Computed values

frankdicksonite (BaF2), +1.5% uniaxial strain along [110]
functional: MS2
remark: doubtful
harmonic average of the effective mass of holes over crystal directions: 4.071 mₑ

SiC (space group P3m1, No. 156)
functional: GFN1-xTB (tight binding)
harmonic average of the effective mass of holes over crystal directions: 0.922 mₑ
observed: SiC (6H, P63mc): hole mass 1 m_e

ordered Sn0.25Si0.75 (space group Pmn2_1, No. 31)
functional: PBE
remark: doubtful: the gap is so narrow that the bands may be inverted
harmonic average of the effective mass of holes over crystal directions: 0.184 mₑ

ordered In0.25Al0.75Sb (space group R3m, No. 160)
functional: rSCAN
harmonic average of the effective mass of holes over crystal directions: 0.176 mₑ

YNiSb (space group F-43m)
functional: LDA
harmonic average of the effective mass of holes over crystal directions: 0.265 mₑ

ZnO (space group F-43m)
functional: PBEsol+D3(BJ)
harmonic average of the effective mass of holes over crystal directions: 0.285 mₑ
observed: ZnO (wurtzite, P63mc): hole mass 0.59 m_e

ordered MgSn0.5Si0.5N2 (space group I-4, No. 82), +2% biaxial strain in the (001) plane, other dimensions held
functional: PBEsol
harmonic average of the effective mass of holes over crystal directions: 1.043 mₑ
strain energy: 9.306 meV atom⁻¹
half-trace of the in-plane stress tensor (compression negative): 6.051 GPa

BSb (space group F-43m, No. 216)
functional: PBEsol+D3(BJ)
harmonic average of the effective mass of holes over crystal directions: 0.204 mₑ

ordered W0.75Mo0.25O3 (space group I4mm, No. 107), at 6 GPa
functional: RPBE
remark: doubtful: the gap is so narrow that the bands may be inverted
harmonic average of the effective mass of holes over crystal directions: 1.642 mₑ

cubic Rb2S
functional: rSCAN
remark: doubtful
harmonic average of the effective mass of holes over crystal directions: 2.776 mₑ

Li2CaSiO4 (space group I-42m, No. 121), at 5 GPa
functional: PBEsol
remark: doubtful
harmonic average of the effective mass of holes over crystal directions: 1.898 mₑ

ordered BaAl0.5Ga0.5SiH (space group Cm, No. 8)
functional: LDA
harmonic average of the effective mass of holes over crystal directions: 0.636 mₑ
mixing enthalpy with respect to P3m1 BaGaSiH and P3m1 BaAlSiH: 1.046 meV atom⁻¹

CdZnAl4O8 (space group F-43m), at 20 GPa
functional: r2SCAN
remark: doubtful
harmonic average of the effective mass of holes over crystal directions: 0.974 mₑ

In2ScN3 (space group P-3m1, No. 164)
functional: PBE
harmonic average of the effective mass of holes over crystal directions: 0.421 mₑ

Na2Te (space group Fm-3m, No. 225)
functional: PBEsol
harmonic average of the effective mass of holes over crystal directions: 0.617 mₑ
isotropic shear modulus μ (Hill approximation): 11.56 GPa
Young's modulus E in the Hill approximation: 29.13 GPa
elastic stiffness c11: 34.35 GPa
elastic stiffness c12: 13.13 GPa

anatase TiO2, +1% biaxial strain in the (001) plane
functional: r2SCAN
harmonic average of the effective mass of holes over crystal directions: 1.437 mₑ
strain energy: 2.262 meV atom⁻¹
half-trace of the in-plane stress tensor (compression negative): 3.045 GPa
observed: unstrained TiO2 (anatase, I41/amd): hole mass 0.8 m_e

YGaN2 (space group P-4m2, No. 115)
functional: optB88-vdW
harmonic average of the effective mass of holes over crystal directions: 1.514 mₑ
isotropic shear modulus μ (Hill approximation): 32.99 GPa
Young's modulus E in the Hill approximation: 91.10 GPa
elastic stiffness c11: 209.2 GPa
elastic stiffness c12: 63.48 GPa

ordered Cd0.5Zn0.5Te (space group P3m1, No. 156)
functional: PBEsol
harmonic average of the effective mass of holes over crystal directions: 0.181 mₑ

YAlGa2N4 (space group R3m)
functional: PBEsol
harmonic average of the effective mass of holes over crystal directions: 0.651 mₑ

A-La2O3, +3% biaxial strain in the (0001) plane
functional: PBEsol
harmonic average of the effective mass of holes over crystal directions: 1.642 mₑ
strain energy: 18.80 meV atom⁻¹
half-trace of the in-plane stress tensor (compression negative): 6.142 GPa

ordered Ba0.5Ca0.5ZrO3 (space group Fm-3m, No. 225)
functional: r2SCAN
remark: doubtful
harmonic average of the effective mass of holes over crystal directions: 1.284 mₑ

InAlS3 (space group Cm), -3% uniaxial strain along [010], other dimensions held
functional: TASK
harmonic average of the effective mass of holes over crystal directions: 0.617 mₑ

BaFe2TiO6 (space group R3, No. 146), +2% uniaxial strain along [0001], other dimensions held
functional: PBEsol
harmonic average of the effective mass of holes over crystal directions: 1.619 mₑ
largest local spin magnetic moment μ_spin: 3.639 Bohr magnetons
strain energy: 2.770 meV atom⁻¹
tension-positive uniaxial stress: 4.195 GPa

MgAgAs-type LuNiSb
functional: LDA
remark: doubtful: the gap is so narrow that the bands may be inverted
harmonic average of the effective mass of holes over crystal directions: 0.252 mₑ
observed: hole mass 1.2 m_e (300 K, density-of-states mass)